Zr-Ag-Au-Cd compound Zr₂AgAuCd₄ (space group Amm2) by GGA-PBEsol => formation energy -0.19 eV per atom
Ti₂ZnSb₃ (titanium zinc antimonide) (space group P-4m2), 121Sb Mössbauer spectrum by r²SCAN => average isomer shift relative to InSb 0.33 mm/s
C₆H₃F₃ (space group C2/c), at p = 4.5 GPa by rVV10 => lowest optical phonon frequency at Γ (imaginary shown as negative) 52.73 cm⁻¹
Cs₂Ho₂PuS₆ (cesium holmium plutonium sulfide) (space group C2/m) by r2SCAN+rVV10 shifted to the HSE06 gap (remark: 4f levels left out) => calculated absorption onset relative to the band gap 0.11 eV, photon energy hν at the 10 per micron onset of direct absorption 3.16 eV, direct absorption coefficient at 589 nm 0.00 per μm, η_max of an ideal 0.5 μm thick solar cell (direct transitions only) 12.6 %
cristobalite-like germanium(IV) selenide (space group I-42d) by GGA-PBEsol => ρ_calc 4.750 g/cc, average nearest-neighbor distance 2.377 Å, lattice parameter along the a axis 5.794 Å, unit-cell parameter c 9.605 Å, average nearest-neighbor distance at the 2-coordinate Se site 2.377 Å; vs experimental value: a = 5.731, c = 9.691 Å (powder X-ray diffraction); GeSe2 (amorphous): density = 4.22 g/cm³
MgTi₃V₅O₁₆ (magnesium titanium vanadium oxide) (space group P1) by r2SCAN+U => volume 10.8 Å^3/atom
WCoCu (space group Imm2) by PET-OMat-S (machine-learned potential) => formation energy 0.17 eV per atom
Ti₄Mn₆AlGe (titanium manganese aluminum germanide) (space group P-3m1), double counting: fixed, bands: pbesol, kelvin: 600 by PBEsol+DMFT at 600 K with a fixed double counting => magnetic-ion PDOS normalized to the total DOS at the poorer DMFT gap edge (0 when the gap is absent or determined by a wide band) 0.00 %
Cs₂ZnRu(CN)₆ (space group Fm-3m) by r²SCAN => formation energy -0.25 eV per atom
MnIn₂GaO₆ (manganese indium gallium oxide) (space group P1) by r2SCAN+U => average spin moment per Mn atom including induced moments 4 μB
K₂PdF₆ (potassium hexafluoropalladate(IV)) (space group P-3m1), electrons by HSE06+SOC => Seebeck coefficient at 900 K and a carrier concentration of 1e+18 cm⁻³ -846 μV K⁻¹, Seebeck coefficient at 900 K and a carrier concentration of 1e+19 cm⁻³ -648 μV K⁻¹, Seebeck coefficient at 900 K and a carrier concentration of 1e+20 cm⁻³ -449 μV K⁻¹, Seebeck coefficient at 900 K and a carrier concentration of 1e+21 cm⁻³ -249 μV K⁻¹
C₁₂H₁₆Cl₂CuN₈ (space group C2/c) by r2SCAN+rVV10 => volume 10.1 Å^3/atom
PbFCl-type europium oxide chloride by HSE => calculated bandgap energy 2.54 eV
Ba(SCN)Cl (space group P21/m) by r²SCAN => root-mean-square displacement of nitrogen atoms along a at 298 K 0.120 Å, √⟨u_b²⟩ of N at 298 K 0.153 Å, u_rms of N along c at 298 K 0.174 Å, root-mean-square displacement of sulfur atoms along a at 298 K 0.120 Å, √⟨u_b²⟩ of S at 298 K 0.161 Å, u_rms of S along c at 298 K 0.141 Å
double perovskite strontium magnesium molybdenum oxide (space group I4/m) by r²SCAN => shortest Mo–O distance 1.91 Å, shortest Mg–O distance 2.06 Å, shortest Sr–O distance 2.61 Å
Hf-Ti-Rh-Bi compound HfTiRh₂Bi₂ (space group Pm) by r²SCAN => shear modulus G 50.4 GPa, Young's modulus (Y) 135 GPa, Poisson's ratio 0.34, ρ_calc 11.2 g/cc, modulus of hydrostatic compression 137 GPa, elastic anisotropy index Aᵁ 0.01